{"formula": "TaNb6Mo2", "sg": "C2/m, No. 12", "xc": "r²SCAN", "unscreened Drude plasma energy [eV]": 6.30, "smallest eigenvalue of the unscreened plasma frequency tensor [eV]": 5.65, "lowest plasmon energy [eV]": 10.71, "plasmonic quality factor −ε_1/ε_2 at 633 nm": 0.12, "percentage of solar radiation absorbed by an opaque slab [%]": 32, "VLT (10 nm film) [%]": 18}
{"formula": "La5CoAu2", "sg": "Pbam, No. 55", "xc": "r²SCAN", "optical absorption per unit volume of a small spherical particle in water between 400 and 700 nm [μm²/μm³]": 20, "optical absorption per unit volume of a small spherical particle in water between 700 and 1350 nm [μm²/μm³]": 5.0}
{"formula": "Pb4Zr3TiO12", "sg": "Pm", "case": "holes", "xc": "HSE06+SOC", "Seebeck coefficient at 900 K and a carrier concentration of 1e+18 cm⁻³ [μV K⁻¹]": 687, "Seebeck coefficient at 900 K and a carrier concentration of 1e+19 cm⁻³ [μV K⁻¹]": 489, "Seebeck coefficient at 900 K and a carrier concentration of 1e+20 cm⁻³ [μV K⁻¹]": 294, "Seebeck coefficient at 900 K and a carrier concentration of 1e+21 cm⁻³ [μV K⁻¹]": 129}
{"formula": "LaAs2", "sg": "Cc", "case": "O on As's site, site 4a at 0.2 0.38 0.1, in the growth that favours it most", "xc": "r²SCAN with HSE06 band edges", "formation energy (E_F = E_g/2) [eV]": 1.51}
{"formula": "Cs2PbF2Cl2(100) surface", "sg": "I4/mmm, No. 139", "case": "4.9 Å film", "xc": "PBEsol", "E_surf [J/m²]": 0.14}
{"formula": "LaCu4Ga8", "sg": "I4/mmm", "xc": "r²SCAN", "Cu NQCC (absolute value) [MHz]": 9.50, "highest pure quadrupole resonance frequency of copper [MHz]": 5.00}
{"formula": "SrNb2O4", "sg": "Pbcm", "case": "neutral O vacancy, site 4d at 0.49 0.65 0.25, O-rich", "xc": "r²SCAN", "formation energy of the unrelaxed defect [eV]": 5.95, "net magnetic moment change Δμ [Bohr magnetons]": 0.0}
{"formula": "Cu3SbTe4", "sg": "I-42m, No. 121", "xc": "r²SCAN+rVV10", "bulk modulus B_0 [GPa]": 57}
{"formula": "Ni4PdPt", "sg": "C2/m, No. 12", "xc": "r²SCAN+SOC", "spin-only magnetisation [T]": 0.64}
{"formula": "Mg2Ga10B3N3P12", "sg": "Cm", "case": "far pair", "xc": "HSE06", "calculated max. energy gap near E_F [eV]": 1.143, "calculated energy of the lowest unoccupied state relative to the highest occupied state [eV]": 0.000, "largest single-site spin moment (m_max) [Bohr magnetons]": 0.051}
{"formula": "Ca2PdCl8", "sg": "C2/m", "xc": "r²SCAN+rVV10", "distance to the convex hull [meV/atom]": 73, "energy of cohesion [eV atom⁻¹]": 3.48, "mass per unit volume [g/cm3]": 2.74}
{"formula": "GdVO3", "sg": "Pnma", "xc": "r²SCAN+U", "O a-axis RMS displacement at 298 K [Å]": 0.073, "rms displacement of O along the b axis at 298 K [Å]": 0.074, "rms vibrational amplitude of oxygen in the c direction at 298 K [Å]": 0.073}
{"formula": "tetragonal magnesium difluoride", "case": "Cu at an interstitial site", "xc": "HSE06", "emission linewidth at room temperature for electron capture by the +2 charge state [eV]": 0.95}
{"formula": "MgCdSe2", "sg": "R3m", "case": "Li on Cd's site", "xc": "r²SCAN+rVV10 with HSE06 band edges", "remark": "further charges may be stable", "trap level E_t − E_v (0/−) [eV]": 0.48, "trap depth E_c − E_t (0/−) [eV]": 1.83}
{"formula": "Li3FeP8O24", "sg": "C2, No. 5", "xc": "r²SCAN+U", "volume [Å3/atom]": 11.7}
{"formula": "Ni2In3", "sg": "P-3m1", "case": "+1.5% uniaxial strain along [11-20]", "measured": "unstrained Ni2In3 (P-3m1): volume 17.65 Å³/atom (diffraction)", "xc": "SevenNet-0 (machine-learned potential)", "volume [Å3/atom]": 18.2}
{"formula": "IrZnGa2", "sg": "Cmcm", "xc": "r²SCAN", "occupation n_5d per Ir atom": 8.2, "centroid of the occupied Ir 5d PDOS (E_F = 0) [eV]": -3.12, "occupation n_3d per Zn atom": 10, "centroid of the occupied Zn 3d PDOS (E_F = 0) [eV]": -7.44, "occupation n_4s per Ga atom": 1.1, "centroid of the occupied Ga 4s PDOS (E_F = 0) [eV]": -6.78}
{"formula": "Sc2WAl3", "sg": "P63/mmc, No. 194", "xc": "r²SCAN", "heat of formation [eV atom⁻¹]": -0.35}
{"formula": "WFe22B6", "sg": "F-43m, No. 216", "xc": "r²SCAN", "net spin moment [Bohr magnetons per atom]": 1.80}
{"formula": "Ag2GeTe3", "sg": "Cmc21, No. 36", "case": "electron transport", "xc": "HSE06+SOC", "Seebeck coefficient at 600 K and a carrier concentration of 1e+18 cm⁻³ [μV K⁻¹]": -388, "Seebeck coefficient at 600 K and a carrier concentration of 1e+19 cm⁻³ [μV K⁻¹]": -250, "Seebeck coefficient at 600 K and a carrier concentration of 1e+20 cm⁻³ [μV K⁻¹]": -169, "Seebeck coefficient at 600 K and a carrier concentration of 1e+21 cm⁻³ [μV K⁻¹]": -71}
{"formula": "ErLuO2(O2)", "sg": "Cm", "xc": "r²SCAN", "bulk modulus B_0 [GPa]": 173}
{"formula": "Gd2In3Sn3", "sg": "Pmmm, No. 47", "xc": "r²SCAN+rVV10", "net spin moment [Bohr magnetons per atom]": 0.00}
{"formula": "Ag5MnTe6", "sg": "C2/m, No. 12", "xc": "r²SCAN+rVV10", "occupation n_4d per Ag atom": 9.8, "centroid of the occupied Ag 4d PDOS (E_F = 0) [eV]": -4.52, "occupation n_3d per Mn atom": 5.4, "centroid of the occupied Mn 3d PDOS (E_F = 0) [eV]": -3.37, "occupation n_5s per Te atom": 1.9, "centroid of the occupied Te 5s PDOS (E_F = 0) [eV]": -11.42}
{"formula": "Li2NaTaS4", "sg": "P-42m, No. 111", "case": "+4.5% biaxial strain in the (001) plane, other dimensions held", "xc": "r²SCAN", "lowest q = 0 optical phonon frequency ν_opt (minus sign if imaginary) [cm-1]": 66.84, "⟨ε_∞⟩": 2.488, "static refractive index n(0) averaged over directions": 1.577, "extraordinary minus ordinary refractive index": -0.071}